Within r²SCAN+U, harmonic, Sr2YMn2FeO9 (space group P-3c1) is found to have a ratio of the lowest phonon gap's upper edge to its lower (1 if there is no gap) by r2SCAN+U of 1, a zero-point energy by r2SCAN+U of 62.4 meV per atom and a vibrational entropy at 298 K by r2SCAN+U of 302 J/(mol K).
Within harmonic phonons (r²SCAN+U, with PBEsol+U's Born charges), CaMnO3 (space group Pnma) is found to have a ratio of the lowest phonon gap's upper edge to its lower (1 if there is no gap) by r2SCAN+U of 1.14, a zero-point energy by r2SCAN+U of 68.3 meV per atom, a vibrational entropy at 298 K by r2SCAN+U of 84.0 J/(mol K) and a harmonic heat capacity at 298 K by r2SCAN+U of 95.0 J/(mol K).
CuFeO3 (space group R-3) was studied in r²SCAN+U, harmonic, where its ratio of the lowest phonon gap's upper edge to its lower (1 if there is no gap) by r2SCAN+U equals 1.02, its zero-point energy by r2SCAN+U equals 66.8 meV per atom and its vibrational entropy at 298 K by r2SCAN+U equals 84.5 J/(mol K).
Within harmonic phonons (r²SCAN+U, with PBEsol+U's Born charges), Ca2Cu3O5 (space group Cmmm) (element: Ca) is found to have a ratio of the lowest phonon gap's upper edge to its lower (1 if there is no gap) by r2SCAN+U of 1.06, a zero-point energy by r2SCAN+U of 56.0 meV per atom, a vibrational entropy at 298 K by r2SCAN+U of 220 J/(mol K), a harmonic heat capacity at 298 K by r2SCAN+U of 205 J/(mol K), a mean frequency of Ca's vibrations by r2SCAN+U of 207 cm⁻¹ and a mean force constant of Ca by r2SCAN+U of 110 N/m.
Experiment gives Fe2O3 (haematite, R-3c) a heat capacity of 103.85 J/(mol K) (298 K). Experiment gives Fe2O3 (α, R-3c) a standard entropy of 87.4 J/(mol K) (298 K). Fe2O3 (space group C2/m) (element: Fe) was studied in harmonic phonons (r²SCAN+U, with PBEsol+U's Born charges), where its ratio of the lowest phonon gap's upper edge to its lower (1 if there is no gap) by r2SCAN+U equals 1, its zero-point energy by r2SCAN+U equals 67.6 meV per atom, its vibrational entropy at 298 K by r2SCAN+U equals 94.5 J/(mol K), its harmonic heat capacity at 298 K by r2SCAN+U equals 94.5 J/(mol K), its mean frequency of Fe's vibrations by r2SCAN+U equals 260 cm⁻¹ and its mean force constant of Fe by r2SCAN+U equals 292 N/m.
Mg4FeO5 (space group I4/m) was studied in harmonic phonons (r²SCAN+U, with PBEsol+U's Born charges), where its ratio of the lowest phonon gap's upper edge to its lower (1 if there is no gap) by r2SCAN+U equals 1, its zero-point energy by r2SCAN+U equals 69.8 meV per atom, its vibrational entropy at 298 K by r2SCAN+U equals 150 J/(mol K) and its harmonic heat capacity at 298 K by r2SCAN+U equals 189 J/(mol K).
Measurements on V2O5 (Pmmn) find a standard entropy of 31.3 cal/(mol K) (298.15 K). V2O5 (space group P4_2/m) was studied in r²SCAN+U, harmonic, where its ratio of the lowest phonon gap's upper edge to its lower (1 if there is no gap) by r2SCAN+U equals 1.17, its zero-point energy by r2SCAN+U equals 78.5 meV per atom and its vibrational entropy at 298 K by r2SCAN+U equals 124.6 J/(mol K).
rhombohedral perovskite LaCuO3 was studied in harmonic phonons (r²SCAN+U, with PBEsol+U's Born charges), where its ratio of the lowest phonon gap's upper edge to its lower (1 if there is no gap) by r2SCAN+U equals 1, its zero-point energy by r2SCAN+U equals 56.1 meV per atom, its vibrational entropy at 298 K by r2SCAN+U equals 110.5 J/(mol K) and its harmonic heat capacity at 298 K by r2SCAN+U equals 102.5 J/(mol K).
Within r²SCAN+U, harmonic, CaCu2O2 (space group Pnma) (element: Ca) is found to have a ratio of the lowest phonon gap's upper edge to its lower (1 if there is no gap) by r2SCAN+U of 1.22, a zero-point energy by r2SCAN+U of 50.5 meV per atom, a vibrational entropy at 298 K by r2SCAN+U of 136.0 J/(mol K), a mean frequency of Ca's vibrations by r2SCAN+U of 215 cm⁻¹, a mean force constant of Ca by r2SCAN+U of 132 N/m and a root-mean-square displacement of Ca along one axis at 0 K by r2SCAN+U of 0.0506 Å.
Experiment gives MgCr2O4 (Fd-3m) a standard entropy of 118 J/(mol K) (polycrystal, 298.15 K, low-temperature calorimetry) and a heat capacity of 126.8 J/(mol K) (298 K). Within harmonic phonons (r²SCAN+U, with PBEsol+U's Born charges), spinel MgCr2O4 is found to have a ratio of the lowest phonon gap's upper edge to its lower (1 if there is no gap) by r2SCAN+U of 1.08, a zero-point energy by r2SCAN+U of 78.7 meV per atom, a vibrational entropy at 298 K by r2SCAN+U of 95.2 J/(mol K) and a harmonic heat capacity at 298 K by r2SCAN+U of 123.2 J/(mol K).
CuNi3O4 (space group Cmmm) was studied in harmonic phonons (r²SCAN+U, with PBEsol+U's Born charges), where its ratio of the lowest phonon gap's upper edge to its lower (1 if there is no gap) by r2SCAN+U equals 1, its zero-point energy by r2SCAN+U equals 58.3 meV per atom, its vibrational entropy at 298 K by r2SCAN+U equals 157.6 J/(mol K), its harmonic heat capacity at 298 K by r2SCAN+U equals 162.4 J/(mol K) and its harmonic heat capacity per volume at 298 K by r2SCAN+U equals 3.64 MJ/(m³·K).
When CoO (Fm-3m) is measured, the standard entropy is 12.66 cal/(mol K) (cubic, 298 K) and the heat capacity is 55.2 J/(mol K) (298.15 K, evaluated compilation). rock-salt CoO (space group Fm-3m) was studied in harmonic phonons (r²SCAN+U, with PBEsol+U's Born charges), where its ratio of the lowest phonon gap's upper edge to its lower (1 if there is no gap) by r2SCAN+U equals 1, its zero-point energy by r2SCAN+U equals 55.0 meV per atom, its vibrational entropy at 298 K by r2SCAN+U equals 41.4 J/(mol K) and its harmonic heat capacity at 298 K by r2SCAN+U equals 41.6 J/(mol K).